Computed values

r²SCAN+rVV10 gives C10H12ClN3O3S (Cc) a mean atomic volume of 10.2 Å³ per atom.
DFT-PBEsol predicts that TiSi3O8 (P2/m) has a mean atomic volume of 8.5 Å³ per atom.
Measurements on MgV2O6 (C2/m) find a volume of 11.28 Å³/atom (diffraction). DFT-PBEsol predicts that MgV2O6 (C2/m) (remark: doubtful: this method may have relaxed the cell to another structure than the given one) has a mean atomic volume of 13.2 Å³ per atom.
DFT-PBEsol gives ScNi2Si3 (I4/mmm) a mean atomic volume of 13.9 Å³ per atom.